Computed values

According to r²SCAN+rVV10, Mg2SnGeP4 (space group I-4) (remark: doubtful) has an electron effective mass of 0.41 m_e.
According to r²SCAN+rVV10, Ba2AuSb2 (space group C2/m, monoclinic) has an electrons per atom (filled shells, Sb 5p) of 4.4 and a band centre from the Fermi level (filled shells, Sb 5p) of -2.44 eV.
According to r²SCAN, Fe2CoPd3 (space group Cmmm, orthorhombic) has a mean Bader basin volume (Fe) of 10.9 Å³, a mean Bader basin volume (Co) of 11.3 Å³ and a mean Bader basin volume (Pd) of 16.0 Å³.
According to r²SCAN, Sr4Au9Al13 (space group P-6m2) has a wavelength (dip in reflectance) of 410 nm and a reflectance (dip in reflectance) of 45 %.
At the DD-RSH-CAM level, the point defect Sn(Bi) in Bi25GaO39 (space group P1, triclinic) (Wyckoff position 1a (0.25, 0.07, 0.58)) shows a transition level above valence band (+1/-1) of 2.40 eV and a transition level below conduction band (+1/-1) of 1.65 eV.
At the LDA level, CTe2 (carbon ditelluride) (space group Cmce, orthorhombic) (under 3 GPa) shows a density of states within about 0.2 eV of the Fermi level of 0.117 states/eV per atom.
According to HISS, Te substituting for P (9-fold site) in Pd2P (space group Cmc21) (12.5% Te) has a density of states within about 0.4 eV of the Fermi level of 0.224 states/eV per atom.
According to vdW-DF-cx, AlGaWO6 (space group P-31c, trigonal) has a hole mass (harmonic mean over directions) of 1.022 m_e.
At the r²SCAN level, Pu3Co (space group Cmcm, orthorhombic) shows a magnetic moment of 0.0 μB/atom.
According to r²SCAN, Ta5Rh4Ir (space group P4/mmm, tetragonal) has a bulk modulus of 264 GPa.
According to r²SCAN, CaPt2ZnSi2 (space group P-3m1, trigonal) has a resistivity times mean free path along worst axis of 84.7 ×10⁻¹⁶ Ω m².
At the r²SCAN shifted to the HSE06 gap level, KRhNpS3 (space group Cmcm, orthorhombic) shows a refractive index at 589 nm (along a) of 2.49, a refractive index at 589 nm (along b) of 2.42 and a refractive index at 589 nm (along c) of 3.22.
According to r²SCAN+U, Rb2MnU3O11 (space group R-3c, rhombohedral) (at 600 kelvin) has a frequency below which heat is carried in 100 nm grains (50%) of 53 cm-1 and a frequency below which heat is carried in 100 nm grains (90%) of 661 cm-1.
At the r²SCAN level, La2RuIr3Ga4 (space group P-4m2, tetragonal) shows a bulk modulus of 138 GPa.
According to r²SCAN, Mn5Sn7 (space group I4mm, tetragonal) has a shear modulus of 31.9 GPa, a Young's modulus of 80.0 GPa, a Poisson ratio of 0.25, a density of 7.20 g/cm³, a hydrostatic bulk modulus of 54.0 GPa and a universal anisotropy index of 0.19.
According to PBEsol+DMFT, the point defect Co(Fe) (site 1 of 3) in Fe5Ge3 (space group C2/c, monoclinic) (1 of 20 replaced) has a largest lasting moment of a d shell in the paramagnet of 2.000 μB and a largest instantaneous moment of a d shell of 2.397 μB.
At the r²SCAN level, amorphous Al-Hf-O-N (cation ratio Al:Hf = 92:8, N/(N+O) = 0.17) (remark: a learned potential made the glass) shows a static dielectric constant of 10.527.
At the r²SCAN level, Ti2RhPd5 (space group Pbam, orthorhombic) shows a volume of 15 Å³/atom.
At the r²SCAN+rVV10 level, Cs4TlBr6 (space group R-3, rhombohedral) shows an energy above hull of 22 meV/atom, a cohesive energy of 3.00 eV/atom, a density of 4.38 g/cm³ and a formation energy with spin-orbit coupling of -1.681 eV/atom.
Experiment gives the interface of AlSb with InAs a valence band offset of 0.18 eV (in size, film, strained InAs grown on AlSb, X-ray photoemission spectroscopy). At the r²SCAN+rVV10 with dielectric-dependent hybrid r²SCAN band edges level, the zinc-blende AlSb(100)/cubic InAs(100) heterojunction, fit 3 shows a valence offset (film less substrate) of 0.15 eV.
At the r²SCAN+rVV10 level, the cubic TiN(100)/trigonal Ge2As2Te5(0001) interface shows a shortest distance across of 3.07 Å and an interface dipole of -1.40 eV.
When MgS (NaCl type, Fm-3m) is measured, the zone-centre LO phonon is 430 cm⁻¹. According to r²SCAN, MgS (space group R3m) has a highest phonon frequency of 434 cm-1, a highest longitudinal phonon frequency at gamma of 434 cm-1, a mean phonon frequency of 249 cm-1, a Debye temperature of the mean phonon frequency of 478 K, a widest phonon gap of 15 cm-1 and a zero point energy of 46.3 meV/atom.
At the r²SCAN level, the (10-11) surface plane of YbMo6S8 (space group R-3, rhombohedral) (terminated by half a layer of Yb over S) shows a surface energy of 0.6 J/m2.
According to HSE03, MnFe2Ga3 (space group Cmmm, orthorhombic) has a calculated band gap of 0.0 eV.
At the r²SCAN+rVV10 level, YCuBi2 (space group P4/nmm, tetragonal) shows a plasma frequency of 5.21 eV, a rms Fermi velocity of 9.85 ×10⁵ m/s, a resistivity times mean free path of 19.5 ×10⁻¹⁶ Ω m², a lowest plasma frequency of 3.06 eV, a highest plasma frequency of 6.00 eV and a resistivity times mean free path along best axis of 15.5 ×10⁻¹⁶ Ω m².
According to GGA-PBEsol, BaMg6In2 (space group P4/mmm, tetragonal) (remark: doubtful: the k-mesh, or the interpolation on it, may be too coarse) has a lattice constant a of 4.734 Å and a lattice constant c of 10.52 Å.
According to r²SCAN, Ge7Se6Te (space group C2/m, monoclinic) (remark: doubtful: the gap is so narrow that the bands may be crossed or inverted) has a calculated band gap of 0.1 eV.
According to r²SCAN+rVV10, amorphous ZnAlGeInOx (Zn:Al:Ge:In = 52:25:15:8) (remark: a learned potential made the glass; this method failed its lab check; its conductivities tend to be low) has a Allen-Feldman thermal conductivity (100 K) of 0.428 W/(m K), a Allen-Feldman thermal conductivity (150 K) of 0.559 W/(m K), a Allen-Feldman thermal conductivity (200 K) of 0.648 W/(m K), a Allen-Feldman thermal conductivity (250 K) of 0.709 W/(m K), a Allen-Feldman thermal conductivity (400 K) of 0.808 W/(m K) and a Allen-Feldman thermal conductivity (500 K) of 0.840 W/(m K).
In the lab, Cu3Nb2O8 (P-1) shows an ordered moment of 0.89 μB (triclinic, polar helicoidal magnetic phase, powder, for Cu, 1.6 K). At the rVV10 level, Cu3Nb2O8 (space group P-1, triclinic) (remark: not the ground state) shows a density of states within about 0.4 eV of the Fermi level of 0.349 states/eV per atom, a spin polarisation near the Fermi level of -16.41 % and a largest spin moment on one atom of 0.523 μB.
Measurements on CaAlSiO4F (C2/c) find a volume of 10.76 Å³/atom (diffraction). At the r²SCANh level, CaAlSiO4F (space group C2/c, monoclinic) shows a volume of 11 Å³/atom.
According to r²SCAN, Nb2CrRu (space group Fm-3m, cubic) has a unscreened plasma energy of free electrons of 4.21 eV, a lowest plasmon of 10.75 eV, a plasmonic quality −ε1/ε2 at 633 nm of 0.22, a sunlight absorbed by an opaque piece of 35 %, a daylight through a 10 nm film of 11 % and a mean interband ε2 from 800 to 2500 nm of 47.
According to HSE, amorphous SiTaAlOx (Si:Ta:Al = 51:32:17) (remark: a learned potential made the glass) has a calculated gap with tail states of 5.005 eV.